Calculated properties

r2SCAN+rVV10 gives BrI2In (P1) a hole mass (at 7° from a) of 0.66 m_e, a hole mass (at 17° from the normal to the ac plane) of 1.8 m_e and a hole mass (normal to the ab plane) of 43 m_e. r2SCAN+U gives RbCrV2O7 (P2/c) a mean Bader basin volume (Rb) of 23.9 Å³, a mean Bader basin volume (Cr) of 7.7 Å³, a mean Bader basin volume (V) of 6.6 Å³ and a mean Bader basin volume (O) of 13.3 Å³. optPBE-vdW predicts that GeSb4Se7 (P-3m1) (+1.5% shear, axes [1-100] and [0001]) has a lowest optical phonon at the zone centre (negative if imaginary) of 13.86 cm⁻¹. DFT (r2SCAN) predicts that Ca2HfN4Sn (P2/m) has an electronic permittivity of 7.31, an ionic permittivity of 37.7, a refractive index of 2.70, a birefringence of 0.308, a reflectance below the gap of 0.211 and an electronic polarisability of 16.9 Å³ per formula unit. r2SCAN+U+rVV10 predicts that BiFe2Si2O9 (P1) has an elastic constant (C11) of 218 GPa, an elastic constant (C12) of 74.0 GPa, an elastic constant (C13) of 19.2 GPa, an elastic constant (C22) of 215 GPa, an elastic constant (C23) of 18.3 GPa and an elastic constant (C33) of 72.2 GPa. r2SCAN+rVV10 predicts that Ag2CdSe2SnTe2 (C2) has a density of 5.89 g/cm³, an energy above competing phases of 40 meV/atom and a cohesive energy of 2.97 eV/atom. r2SCAN+rVV10 predicts that CsTl2PuI6 (P1) has an energy above hull of 53 meV/atom, a cohesive energy of 2.97 eV/atom, a density of 5.27 g/cm³ and a formation energy with spin-orbit coupling of -1.124 eV/atom. DFT (r2SCAN) predicts that HfY2Zn6 (P6/mmm) has an electrons per atom (filled shells, Y 4d) of 2.7, a band centre from the Fermi level (filled shells, Y 4d) of -2.01 eV, an electrons per atom (filled shells, Hf 5d) of 3.6, a band centre from the Fermi level (filled shells, Hf 5d) of -1.78 eV, an electrons per atom (filled shells, Zn 3d) of 9.9 and a band centre from the Fermi level (filled shells, Zn 3d) of -7.28 eV. DFT (r2SCAN) predicts that BiCu4Sr (F-43m) has a mean interband ε2 from 800 to 2500 nm of 29. r2SCAN+rVV10 with HSE06 band edges gives the C2/m alumina(100)/P4/nmm lanthanum fluorosulfide (001) heterojunction a valence offset (film less substrate) of -0.82 eV and a conduction offset (film less substrate) of 3.46 eV. DFT-PBEsol gives As2O6Ra (P-31m) (+0.8% [1-100] uniaxial strain) (remark: doubtful) a hole mass (harmonic mean over directions) of 2.128 m_e. DFT-PBEsol gives Y2Sc2AlN5 (R3m) (-2% uniaxial strain along [1-100]) an energy relative to the unstrained cell of 4.564 meV/atom and a uniaxial stress, positive in tension of -6.274 GPa. DFT (r2SCAN) predicts that Au4Sb3Sn (Pm-3m) has a reflectance (450 nm) of 82 %, a reflectance (550 nm) of 80 %, a reflectance (633 nm) of 79 % and a reflectance (650 nm) of 79 %. r2SCAN shifted to the HSE06 gap gives Cu3GaIn2Se6 (C2) a calculated onset above band gap of 0.03 eV, an onset of direct absorption at 10 per μm of 2.17 eV, a direct absorption at 589 nm of 9.4 per μm and an efficiency of an ideal solar cell 0.5 μm thick by direct absorption of 30.0 %. DFT (r2SCAN) gives HfFe2P2 (P-3m1) a log moment slope with log volume of 2.51 and a hydrostatic bulk modulus of 127 GPa. DFT (r2SCAN) predicts that 4H-Ag has a volume of 17.3 Å³ per atom. As measured, it has a volume of 18.04 Å³/atom (diffraction).